Simulation summary

Q: What does PBEsol, harmonic give for Sc3LiC4 [Immm, No. 71]?
A: The PBEsol first phonon gap edge ratio (upper/lower, 1 if gapless) is 1.04, the PBEsol zero-point energy is 77.7 meV per atom, the vibrational contribution to the entropy at T = 298 K from DFT-PBEsol is 121.6 J/(mol K) and the vibrational heat capacity at 298 K from PBEsol harmonic phonon calculations is 144.8 J/(mol K).

Task: estimate the PBEsol result for zinc-blende BeSe [F-43m].
Answer: average linear thermal expansion coefficient at 300 K 6.806 ×10⁻⁶ K⁻¹, Grüneisen γ(300 K) 0.841, constant-pressure heat capacity at 300 K 39.56 J/(mol K) and entropy S at T = 298.15 K 43.20 J/(mol K)

Task: estimate the r²SCAN, quasi-harmonic to first order, at constant pressure, with the electrons' part, if any result for Al8Os3MoPa2 [Cmcm, No. 63].
Answer: r2SCAN-calculated heat capacity Cp at 300 K 322 J/(mol K)

Task: estimate the LDA result for rock-salt KH (remark: doubtful).
Answer: average linear thermal expansion coefficient at 300 K 29.05 ×10⁻⁶ K⁻¹, Grüneisen γ(300 K) 1.032, constant-pressure heat capacity at 300 K 37.52 J/(mol K) and entropy S at T = 298.15 K 48.00 J/(mol K)
As measured, it has a linear thermal expansion coefficient of 36 10⁻⁶/K (295 K, quoted from Handbook of Physical Quantities) and a heat capacity of 37.91 J/(mol K) (B1, 298 K).

Task: estimate the r²SCAN+rVV10, harmonic result for anti-Ruddlesden-Popper Ca4Sb2O [I4/mmm, No. 139].
Answer: r2SCAN ratio of the top to the bottom of the first phonon gap (1 if gapless) 1.04, zero-point energy (r2SCAN) 32.5 meV per atom and DFT (r2SCAN) vibrational entropy at T = 298 K 234.5 J/(mol K)

Task: estimate the harmonic phonons in HSE06 (as a correction to r²SCAN's) result for LuLiO2 [I4_1/amd, No. 141] (element: Li).
Answer: HSE06 ratio of the top to the bottom of the first phonon gap (1 if gapless) 1.00, HSE06 zero-point energy 55.0 meV per atom, vibrational entropy at 298 K (HSE06) 94.0 J/(mol K), HSE06 harmonic constant-volume heat capacity CV at 298 K 82.0 J/(mol K), mean vibration frequency ⟨ω⟩ of lithium atoms at the HSE06 level 272 cm⁻¹ and average force constant of lithium (HSE06) 35 N/m

Q: What does r²SCAN, harmonic give for half-Heusler LuPtSb [F-43m]?
A: The r2SCAN ratio of the top to the bottom of the first phonon gap (1 if gapless) is 1, the highest lattice vibrational frequency from the r2SCAN meta-GGA is 175 cm⁻¹, the lowest zone-center optical phonon frequency from r2SCAN (imaginary modes shown as negative) is 135 cm⁻¹, the CV(298 K) from r2SCAN harmonic phonons is 72.6 J/(mol K), the average vibrational frequency of Sb (r2SCAN) is 138 cm⁻¹ and the RMS displacement of Sb along one axis at 298 K (r2SCAN) is 0.067 Å.

Task: estimate the PBEsol result for ordered Sn0.875Ge0.125 [P-43m, No. 215].
Answer: constant-pressure heat capacity at 300 K 24.18 J/(mol K) and entropy S at T = 298.15 K 43.03 J/(mol K)

Task: estimate the PBEsol result for CsCl-type PdCa.
Answer: average linear thermal expansion coefficient at 300 K 18.00 ×10⁻⁶ K⁻¹, Grüneisen γ(300 K) 1.777, constant-pressure heat capacity at 300 K 50.02 J/(mol K) and entropy S at T = 298.15 K 83.60 J/(mol K)

Q: What does r²SCAN+rVV10, harmonic give for Co2YSi2 [I4/mmm, No. 139] (element: Y)?
A: The r2SCAN ratio of the top to the bottom of the first phonon gap (1 if gapless) is 1.35, the zero-point energy (r2SCAN) is 50.0 meV per atom, the DFT (r2SCAN) vibrational entropy at T = 298 K is 113.0 J/(mol K), the average vibrational frequency of Y (r2SCAN) is 158 cm⁻¹, the r²SCAN average force constant of yttrium is 140 N/m and the RMS displacement of Y along one axis at 0 K (r2SCAN) is 0.0356 Å.

Task: estimate the a learned potential, harmonic, on a structure that the potential relaxed and DFT didn't result for TaTl3Se4 [I-43m, No. 217] (element: Tl).
Answer: edge ratio ν_high/ν_low of the lowest-lying vibrational band gap predicted by an ML potential (1 for a gapless spectrum) 2.28, vibrational zero-point energy calculated with a machine learning force field 17.8 meV per atom, vibrational entropy at 298 K by a learned potential 428.0 J/(mol K), Tl-projected average phonon frequency ⟨ω⟩ (ML potential) 37 cm⁻¹ and 1D u_rms (Tl, 298 K, ML potential) 0.248 Å

Task: estimate the a learned potential, harmonic, on a structure that the potential relaxed and DFT didn't result for Pb2GaCl7 [Pmn21].
Answer: edge ratio ν_high/ν_low of the lowest-lying vibrational band gap predicted by an ML potential (1 for a gapless spectrum) 1.03, vibrational zero-point energy calculated with a machine learning force field 26.5 meV per atom and vibrational entropy at 298 K by a learned potential 422 J/(mol K)

Task: estimate the a learned potential, harmonic, at constant volume, on a structure that the potential relaxed and DFT didn't result for Au4BaK [P6/mmm, No. 191] (element: Au).
Answer: harmonic vibrational heat capacity at T = 298 K using a machine-learning force field (MLFF) 147.6 J/(mol K)

Q: What does PBEsol give for AlBP2 [P3m1, No. 156]?
A: The frequency of the lowest Γ-point optical mode (negative values denote imaginary frequencies) is 120.0 cm⁻¹, the average linear thermal expansion coefficient at 300 K is 3.203 ×10⁻⁶ K⁻¹, the linear thermal expansivity normal to the c-axis at 300 K is 4.256 ×10⁻⁶ K⁻¹, the linear thermal expansion coefficient parallel to the c axis at 300 K is 1.096 ×10⁻⁶ K⁻¹, the Grüneisen γ(300 K) is 0.521 and the constant-pressure heat capacity at 300 K is 74.68 J/(mol K).

Task: estimate the r²SCAN, harmonic result for Ni2LiSi [Fm-3m, No. 225] (element: Ni).
Answer: r2SCAN ratio of the top to the bottom of the first phonon gap (1 if gapless) 1.42, zero-point energy (r2SCAN) 54.5 meV per atom, DFT (r2SCAN) vibrational entropy at T = 298 K 87.6 J/(mol K), average vibrational frequency of Ni (r2SCAN) 183 cm⁻¹, r²SCAN average force constant of nickel 132 N/m and RMS displacement of Ni along one axis at 0 K (r2SCAN) 0.0417 Å

Task: estimate the r²SCAN+rVV10, harmonic result for TiBa2O4 [Cmcm, No. 63].
Answer: r2SCAN ratio of the top to the bottom of the first phonon gap (1 if gapless) 1.01, zero-point energy (r2SCAN) 52.2 meV per atom and DFT (r2SCAN) vibrational entropy at T = 298 K 170.1 J/(mol K)
In the lab, TiBa2O4 (P21/c) shows a standard entropy of 196.65 J/(mol K) (298 K).

Task: estimate the PET-OMAD, anharmonic (SCPH), at 300 K, on a structure that the potential relaxed and DFT didn't result for RhZr2 [P6_222, No. 180] (temperature: 300).
Answer: MLIP-based SCPH volume V at T = 300 K 19.39 Å3/atom and S_vib (300 K, SCPH, MLIP) 120.6 J/(mol K)

Task: estimate the PBEsol, quasi-harmonic to first order, at constant pressure, with the electrons' part, if any result for trigonal BaSi2.
Answer: isobaric heat capacity Cp at 300 K (PBEsol) 69.9 J/(mol K)

Q: What does a learned potential, quasi-harmonic to first order, at constant pressure, on a structure that the potential relaxed and DFT didn't give for Tl2HgPd5Mg2 [R-3m, No. 166]?
A: The constant-pressure heat capacity at 300 K from a machine-learning potential is 250 J/(mol K).

Task: estimate the PBEsol, harmonic result for Y3LuO6 [R-3, No. 148].
Answer: PBEsol first phonon gap edge ratio (upper/lower, 1 if gapless) 1, PBEsol zero-point energy 58.3 meV per atom, vibrational contribution to the entropy at T = 298 K from DFT-PBEsol 209 J/(mol K) and vibrational heat capacity at 298 K from PBEsol harmonic phonon calculations 202 J/(mol K)

Q: What does PBEsol, quasi-harmonic to first order, at constant pressure, with the electrons' part, if any give for SrErMg2 [P4/mmm]?
A: The isobaric heat capacity Cp at 300 K (PBEsol) is 101.2 J/(mol K).

Q: What does r²SCAN, quasi-harmonic to first order, at constant pressure give for BeO [P4_2/mnm, No. 136]?
A: The r2SCAN-calculated heat capacity Cp at 300 K is 26.2 J/(mol K).
As measured, BeO (P63mc) has a heat capacity of 25.52 J/(mol K) (298 K).

Task: estimate the PBEsol, harmonic result for CaNa2Cl4 [Pbam, No. 55].
Answer: PBEsol first phonon gap edge ratio (upper/lower, 1 if gapless) 1, PBEsol zero-point energy 26.6 meV per atom, vibrational contribution to the entropy at T = 298 K from DFT-PBEsol 261.8 J/(mol K) and vibrational heat capacity at 298 K from PBEsol harmonic phonon calculations 166.6 J/(mol K)

Task: estimate the PBEsol, quasi-harmonic to first order, at constant pressure result for Ru2LaP2 [I4/mmm, No. 139].
Answer: isobaric heat capacity Cp at 300 K (PBEsol) 113.5 J/(mol K)